Calculated properties

crystal  symmetry  case  functional  remark  result  experiment
Ti6NbIn  Pm-3  -  r²SCAN  -  ΔE_hull 62 meV atom⁻¹; cohesive energy 4.65 eV per atom; D(EF) 1.09 per eV per atom; bare electronic specific heat coefficient γ 20.56 mJ/(mol K²); mass per unit volume 5.73 g/cm³  -
Sr2PtAu3Ga4  P-4m2  -  r²SCAN  -  ΔE_hull 21 meV atom⁻¹; cohesive energy 3.79 eV per atom; D(EF) 0.45 per eV per atom; bare electronic specific heat coefficient γ 10.5 mJ/(mol K²); mass per unit volume 9.82 g/cm³; E_form (SOC) -0.708 eV per atom  -
rhombohedral Al4C3  R-3m  -  r²SCAN  -  average atomic volume at 300 K 11.59 Å3/atom; density ρ at T = 300 K 2.95 g/cm³; bulk modulus K0 in the static approximation 171 GPa; bulk modulus B at 0 K 166 GPa; bulk modulus B at 300 K 165 GPa; constant-pressure heat capacity at 300 K 116.2 J/(mol K)  volume = 11.42 Å³/atom (diffraction), density = 2.99 g/cm³ (theoretical density), bulk modulus = 233 GPa, heat capacity = 117 J/(mol K) (298 K)
La₂Co₃PtAs₄  P4̄m2  -  r²SCAN  -  ΔE_hull 72 meV atom⁻¹; cohesive energy 4.76 eV per atom; D(EF) 0.37 per eV per atom; bare electronic specific heat coefficient γ 8.8 mJ/(mol K²); mass per unit volume 9.05 g/cm³; E_form (SOC) -0.835 eV per atom  -
Cd₃SnSe₄  Pm3̄m  -  r²SCAN  -  isotropically averaged linear thermal expansion coefficient (TEC) at 300 K 20.19 10⁻⁶/K; Gruneisen gamma at 300 K 2.351; isobaric heat capacity at 300 K 204.56 J/(mol K); entropy at 298.15 K 359.28 J/(mol K)  -
HfZrRu2N4  P3m1  -  PBEsol+DMFT  -  Sommerfeld constant 7.008 mJ/(mol K²)  -
Pd₅PtSe₁₂  C2/m  -  r2SCAN+rVV10  -  ΔE_hull 16 meV atom⁻¹; cohesive energy 3.70 eV per atom; D(EF) 0.29 per eV per atom; bare electronic specific heat coefficient γ 12.2 mJ/(mol K²); mass per unit volume 7.31 g/cm³; E_form (SOC) -0.323 eV per atom  -
a-Si₀.₅₅La₀.₂₅Ti₀.₂O₁.₈₈  -  -  r2SCAN+rVV10  a learned potential made the glass  S_vib(300 K) 2.12 k_B per atom; vibrational zero-point energy 86.5 meV atom⁻¹  -
beta-MnS  F-43m  -  r2SCAN, quasi-harmonic to first order, at constant pressure, with the electrons' part, if any  -  heat capacity at constant pressure at 300 K (r2SCAN) 45.4 J/(mol K)  MnS (α, Fm-3m): heat capacity = 50 J/(mol K) (298.15 K)
Mn₂Co₃Ge  Cmmm  -  r²SCAN  -  ΔE_hull 59 meV atom⁻¹; cohesive energy 4.27 eV per atom; D(EF) 0.52 per eV per atom; bare electronic specific heat coefficient γ 7.38 mJ/(mol K²); mass per unit volume 8.55 g/cm³  -
Sc5Te3  P63/mcm  -  r²SCAN  -  lattice vibrational entropy at 50 K 28.0 J/(mol K); lattice vibrational entropy at 100 K 95.2 J/(mol K); lattice vibrational entropy at 200 K 204.8 J/(mol K); lattice vibrational entropy at 298 K 278.4 J/(mol K); lattice vibrational entropy at 600 K 414.4 J/(mol K); lattice vibrational entropy at 1000 K 515.2 J/(mol K)  -
kagome FeGe  -  uniaxial ε_[112̄0] = +2.4%, ε⊥ = 0  PBEsol+DMFT  -  Sommerfeld constant 38.84 mJ/(mol K²)  FeGe (P213): Sommerfeld coefficient = 10.6 mJ/(mol K²) (at low temperatures, from the heat capacity, on single crystals)
SrCaN2  C2/m  -  r²SCAN  -  constant-volume heat capacity at 50 K 16.0 J/(mol K); constant-volume heat capacity at 100 K 43.6 J/(mol K); constant-volume heat capacity at 200 K 74.0 J/(mol K); constant-volume heat capacity at 298 K 84.8 J/(mol K); constant-volume heat capacity at 600 K 94.4 J/(mol K); constant-volume heat capacity at 1000 K 97.6 J/(mol K)  -
CrAl4  I4/m  (110) surface, 9.1 Å film  PBEsol+DMFT  -  Sommerfeld constant 20.130 mJ/(mol K²)  -
SrYAgTe₃  Pnma  -  r2SCAN+rVV10  -  lattice vibrational entropy at 50 K 49.2 J/(mol K); lattice vibrational entropy at 100 K 121.2 J/(mol K); lattice vibrational entropy at 200 K 214.2 J/(mol K); lattice vibrational entropy at 298 K 272.4 J/(mol K); lattice vibrational entropy at 600 K 375.6 J/(mol K); lattice vibrational entropy at 1000 K 451.8 J/(mol K)  -
Cs3NaMn2I9  P-3m1  -  r2SCAN+U+rVV10  -  ΔE_hull 55 meV atom⁻¹; D(EF) 0.29 per eV per atom; bare electronic specific heat coefficient γ 10.1 mJ/(mol K²); mass per unit volume 4.64 g/cm³; E_form (SOC) -1.219 eV per atom  -
Cu₂AuSiSe₄  I4̄2m  -  r²SCAN  -  ΔE_hull 57 meV atom⁻¹; cohesive energy 3.52 eV per atom; D(EF) 0.77 per eV per atom; bare electronic specific heat coefficient γ 14.64 mJ/(mol K²); mass per unit volume 6.39 g/cm³; E_form (SOC) -0.267 eV per atom  -
Ti₄CuGa₃  P4/mmm  -  r²SCAN  -  ΔE_hull 39 meV atom⁻¹; cohesive energy 4.32 eV per atom; D(EF) 0.46 per eV per atom; bare electronic specific heat coefficient γ 8.64 mJ/(mol K²); mass per unit volume 6.36 g/cm³  -
Pd₄PtSn₁₀  R3̄m  -  r²SCAN  -  ΔE_hull 0.0 meV atom⁻¹; cohesive energy 4.00 eV per atom; D(EF) 0.32 per eV per atom; bare electronic specific heat coefficient γ 11.4 mJ/(mol K²); mass per unit volume 8.83 g/cm³; E_form (SOC) -0.349 eV per atom  -
LaCu₂GaSi  I4mm  -  r²SCAN  -  ΔE_hull 11 meV atom⁻¹; cohesive energy 4.40 eV per atom; D(EF) 0.37 per eV per atom; bare electronic specific heat coefficient γ 4.35 mJ/(mol K²); mass per unit volume 6.82 g/cm³  -
Sn3S4  C2/m  -  r2SCAN+rVV10  -  constant-volume heat capacity at 50 K 60.2 J/(mol K); constant-volume heat capacity at 100 K 111.3 J/(mol K); constant-volume heat capacity at 200 K 151.9 J/(mol K); constant-volume heat capacity at 298 K 163.8 J/(mol K); constant-volume heat capacity at 600 K 171.5 J/(mol K); constant-volume heat capacity at 1000 K 173.6 J/(mol K)  -
Ta₂WTi  F4̄3m  -  GGA-PBEsol  -  minimum optical phonon frequency ω_min at the Γ point (imaginary modes negative) 115.9 cm-1; isotropically averaged linear thermal expansion coefficient (TEC) at 300 K 7.095 10⁻⁶/K; Gruneisen gamma at 300 K 1.778; isobaric heat capacity at 300 K 100.56 J/(mol K); entropy at 298.15 K 152.56 J/(mol K)  -
SrHf2O5  P1  -  PET-MAD, harmonic, at constant volume, on a structure that the potential relaxed and DFT didn't  -  harmonic heat capacity at 298 K by a learned potential 160.0 J/(mol K)  -
Cu₂NbSe₄  P4̄2m  -  r2SCAN+rVV10  -  ΔE_hull 99 meV atom⁻¹; cohesive energy 4.19 eV per atom; D(EF) 0.59 per eV per atom; bare electronic specific heat coefficient γ 9.80 mJ/(mol K²); mass per unit volume 5.32 g/cm³  -
Y6Mg2C  C2/m  -  r²SCAN  -  ΔE_hull 8 meV atom⁻¹; cohesive energy 4.16 eV per atom; D(EF) 0.43 per eV per atom; bare electronic specific heat coefficient γ 9.09 mJ/(mol K²); mass per unit volume 3.95 g/cm³  -
La₃Ni₃Si₇  Amm2  -  r²SCAN  -  ΔE_hull 0.0 meV atom⁻¹; cohesive energy 5.27 eV per atom; D(EF) 0.29 per eV per atom; bare electronic specific heat coefficient γ 9.0 mJ/(mol K²); mass per unit volume 5.75 g/cm³  -
V₄C₂PS  P6̄m2  -  r²SCAN  -  ΔE_hull 65 meV atom⁻¹; cohesive energy 5.84 eV per atom; D(EF) 0.53 per eV per atom; bare electronic specific heat coefficient γ 10.08 mJ/(mol K²); mass per unit volume 5.43 g/cm³  -
NbNi₂Te₂Se  P2₁/m  two-dimensional (2D) nanosheet, layer number N = 1  PBEsol+DMFT  -  Sommerfeld constant 5.202 mJ/(mol K²)  -
ScSe  P6₃/mmc  -  r²SCAN  -  ΔE_hull 103 meV atom⁻¹; cohesive energy 5.01 eV per atom; D(EF) 0.27 per eV per atom; bare electronic specific heat coefficient γ 1.26 mJ/(mol K²); mass per unit volume 4.97 g/cm³  -
Co₃B  Pnma  double counting: fixed, bands: pbesol, kelvin: 600  PBEsol+DMFT at 600 K with a fixed double counting, paramagnetic  -  band gap of the paramagnetic state from DMFT 0.0 eV; m*/m_band (DMFT) 1.88; Sommerfeld parameter γ per f.u. in dynamical mean-field theory (DMFT) 41.3 mJ/(mol K²); largest PM-state long-lived site magnetic moment along one axis calculated with DMFT 0.54 μ_B; largest instantaneous local magnetic moment along one axis from DMFT 1.53 μ_B  Co3B (Pnma): band gap = 0 eV (a metal, no gap), Sommerfeld coefficient = 21.148 mJ/(mol K²)
LuCu₆O₈I  Fm3̄m  -  r²SCAN  -  ΔE_hull 0.0 meV atom⁻¹; cohesive energy 4.46 eV per atom; D(EF) 0.22 per eV per atom; bare electronic specific heat coefficient γ 8.2 mJ/(mol K²); mass per unit volume 6.91 g/cm³; E_form (SOC) -1.224 eV per atom  -
Pr₂Cd₃Sb₄  Pc  -  a learned potential, harmonic, on a structure that the potential relaxed and DFT didn't  -  ω_upper/ω_lower of the lowest phonon gap (MLIP, 1 if none) 1.1; EZP (ML potential) 19.5 meV atom⁻¹; vibrational entropy at 298 K from a machine-learning potential 409.5 J/(mol K)  -